r2SCAN meta-GGA predicts that GaAl3As4 (P-43m) (evaluated at temperature T = 300 K) has a size of cubic forces relative to harmonic forces in per cent for classical thermal motion of 16, a percentage of the inverse lifetime of heat-carrying phonons due to four-phonon collisions of 11 and a wave-like tunneling share of κL in percent of 1. r2SCAN meta-GGA predicts that Cm3SiS6Cl (P21) has a hull distance of 19 meV/atom, an E_coh of 5.08 eV/atom, a mass density of 6.67 g/cm3, a total magnetization of 0.00 μB per formula unit and a formation energy with SOC of -1.878 eV/atom. r2SCAN meta-GGA gives Li3MgUO4N (Cm) a bulk modulus K of 107 GPa. r2SCAN+rVV10 gives CaZrSb2 (R3m) an avg. Bader vol. (Ca) of 15.3 Å^3, an avg. Bader vol. (Zr) of 16.3 Å^3 and an avg. Bader vol. (Sb) of 40.9 Å^3. DFT (PBEsol) predicts that SiC (P3m1) (-1% strain applied along the [1-100] axis) has a strong-absorption onset (α = 10 μm⁻¹) of 4.480 eV, a reflectivity R(λ = 589 nm) of 22.94 %, a real part of the complex refractive index at 589 nm of 2.839, an optical extinction coefficient at a wavelength of 589 nm of 0.000, a real part of the complex refractive index at 193 nm of 3.998 and an optical extinction coefficient at a wavelength of 193 nm of 2.022. In experiments on unstrained SiC (hexagonal, P63mc), the refractive index is 2.75 (single crystal, at 413.3 nm, 298 K). r2SCAN+rVV10 predicts that C17H12Br2S5 (P-1) has a hull distance of 190 meV/atom, an E_coh of 4.86 eV/atom and a mass density of 1.91 g/cm3. r2SCAN meta-GGA gives TaVMoRu (P4mm) (under biaxial strain of +0.5% in the (100) plane) (remark: without LO-TO splitting) a top zone-centre optical mode of 308 cm^-1. SOGGA gives Hf3FeIr2 (P4/mmm) (-2.4% biaxial strain in the (001) plane) a spin polarisation near the Fermi level of 9.09 %, a maximum site-projected spin moment of 0.939 μB, an energy relative to the unstrained structure of 7.659 meV/atom and an average in-plane stress (σxx + σyy)/2 (tensile > 0) of 1.561 GPa. HSE06 hybrid DFT predicts that the (101) surface of Nb4GaGe (P4/mcc) (4.0 Å film) (remark: doubtful: it includes the strain energy of another functional's geometry) has a surface energy σ of 2.11 J/m^2. r2SCAN meta-GGA gives La2Ti2O7 (P21) a Pugh's ductility index (B/G) of 2.09, a longitudinal sound velocity of 6.41 km s⁻¹, a S-wave velocity VS of 3.47 km s⁻¹, an average speed of sound of 3.87 km s⁻¹, a T_Debye of 493 K and a lower limit of lattice thermal conductivity of 1.4 W/(m K). r2SCAN shifted to the HSE06 gap gives Mg2SnGeP4 (I-4) a calculated absorption onset relative to the band gap of 0.22 eV, a photon energy at which the direct absorption coefficient reaches 10 μm⁻¹ of 2.85 eV, a 589 nm absorption coefficient due to k-conserving transitions of 0.00 per μm and a η_max of an ideal 0.5 μm thick solar cell (direct transitions only) of 12.1 %. r2SCAN meta-GGA predicts that RhIrZnSi (F-43m) has an avg. Bader vol. (Rh) of 15.0 Å^3, an avg. Bader vol. (Ir) of 17.9 Å^3, an avg. Bader vol. (Zn) of 9.1 Å^3 and an avg. Bader vol. (Si) of 9.8 Å^3. r2SCAN+D4 gives AsTe2 (C2/m) a mass density of 6.14 g/cm3, an energy relative to the most stable decomposition products of 60 meV/atom and a density of states at the Fermi energy of 0.37 per eV per atom. r2SCAN with HSE06 band edges gives the Sb_Sn defect in gamma-Sn3N4 (16d site (0.5, 0.5, 0.5)) a donor ionization energy (+/0) of 0.01 eV. r2SCAN meta-GGA predicts that a-HfSiO4 with an IrTi overlayer (remark: a learned potential made the glass; this method failed a lab check: effective work function on HfO₂) has an effective work function of the metal on the dielectric of 4.150 eV. r2SCAN+U shifted to the HSE06 gap gives MnAlTeO6 (C2/c) a calculated absorption onset relative to the band gap of 0.12 eV, a photon energy at which the direct absorption coefficient reaches 10 μm⁻¹ of 2.81 eV, a 589 nm absorption coefficient due to k-conserving transitions of 0.00 per μm and a η_max of an ideal 0.5 μm thick solar cell (direct transitions only) of 12.5 %. HSE06 hybrid DFT gives NaHg2AlF8 (C2/m) a calculated VBM–CBM gap of 4.14 eV. r2SCAN meta-GGA predicts that CrFeCoGe (Imm2) has a dNN(Cr–Fe) of 2.44 Å, a dNN(Fe–Ge) of 2.46 Å and a dNN(Co–Ge) of 2.47 Å. r2SCAN meta-GGA gives K3PuO4 (Cmmm) an abs(m_spin) on Pu (SOC) of 2.49 μB. r2SCAN+rVV10 with HSE06 band edges predicts that the SrF2(111)/BeSe(110) interface has a ΔEv (SrF2 relative to BeSe) of -4.82 eV and a ΔEc (SrF2 relative to BeSe) of 0.91 eV. HSE06 hybrid DFT gives the V_Rh defect in Ba4RhSbO8 (Cmmm) a trap level Et − Ev (2-/3-) of 0.82 eV and a trap depth Ec − Et (2-/3-) of 1.03 eV. DFT (PBEsol) predicts that anatase TiO2 has a lattice thermal conductivity (κxx + κyy + κzz)/3 at 300 K of 9.493 W/(m K), a κL (⊥ c, 300 K) of 11.51 W/(m K) and an isotopically pure lattice thermal conductivity κ_pure at 300 K, averaged over x, y and z of 9.524 W/(m K). Measurements on TiO2 (I41/amd) find a thermal conductivity of 13.9 W/(m K) (film, 345 nm, in the basal plane, 295 K, beam-offset time-domain thermoreflectance). Measurements on TiO2 (anatase, I41/amd) find a thermal conductivity of 5.7 W/(m K) (300 nm polycrystalline sputtered film, through-thickness, electrical conductivity below 3 S/m, pulsed light heating thermoreflectance). r2SCAN meta-GGA gives CsCdInTe3 (Cmcm) a bulk modulus K of 18 GPa. PBEsol+SOC predicts that the (100) surface of FeHgO (C2/m) (4.3 Å film) has a work function of 4.83 eV. r2SCAN meta-GGA gives Sr2Ni2Ge (C2/c) an EFG tensor eigenvalue Vzz for Sr of 7.04 ×10²¹ V/m², a (Vxx − Vyy)/Vzz at the Sr site of 0.89, a magnitude of the Sr quadrupole coupling constant of 51.9 MHz, a highest NQR transition frequency for Sr of 8.07 MHz, an EFG tensor eigenvalue Vzz for Ni of 3.39 ×10²¹ V/m² and a (Vxx − Vyy)/Vzz at the Ni site of 0.34. r2SCAN meta-GGA predicts that Zr7N8 (P-1) has a ħω_p of 4.46 eV, an rms band velocity at the Fermi level of 6.49 ×10⁵ m/s, a resistivity–mean free path product (ρλ) of 16.9 ×10⁻¹⁶ Ω m², a minimum plasma frequency of 3.65 eV, a maximum plasma frequency of 5.15 eV and a product of resistivity and electron mean free path along the most favourable axis of 13.0 ×10⁻¹⁶ Ω m². HSE06 hybrid DFT predicts that the As_S defect in AgCu2PS4 (Pmn21) (site 4b, x/a = 0.22, y/b = 0.66, z/c = 0.63) (remark: further charges may be stable) has an acceptor ionization energy (0/-) of 0.86 eV and a trap depth Ec − Et (0/-) of 1.57 eV. r2SCAN+rVV10 with HSE06 band edges gives the MoSe2(0001)/As2Se3(010) interface a ΔEv (MoSe2 relative to As2Se3) of 0.27 eV and a ΔEc (MoSe2 relative to As2Se3) of -0.29 eV. r2SCAN meta-GGA predicts that Ac2In(SH)S4 (Cmc21) has a hull distance of 0.0 meV/atom, an E_coh of 4.65 eV/atom, a mass density of 5.69 g/cm3 and a formation energy with SOC of -1.692 eV/atom. r2SCAN meta-GGA gives CoPd7 (I4/mmm) an electronic DOS in a window of about ±0.2 eV centered on the Fermi energy of 1.069 states/eV per atom, a spin polarisation near the Fermi level of -44.73 % and a maximum site-projected spin moment of 2.304 μB. HSE06 + spin-orbit coupling predicts that free carriers (electrons) in MgZn3Se4 (P-43m) has a thermoelectric power (TEP) at 900 K with doping of 1e+18 per cubic centimetre of -398 μV K⁻¹, a thermoelectric power (TEP) at 900 K with doping of 1e+19 per cubic centimetre of -210 μV K⁻¹ and a thermoelectric power (TEP) at 900 K with doping of 1e+20 per cubic centimetre of -72 μV K⁻¹. HSE06 hybrid DFT predicts that NaSiB3 (R-3m) has a calculated smallest direct band-gap energy Eg,dir of 3.55 eV.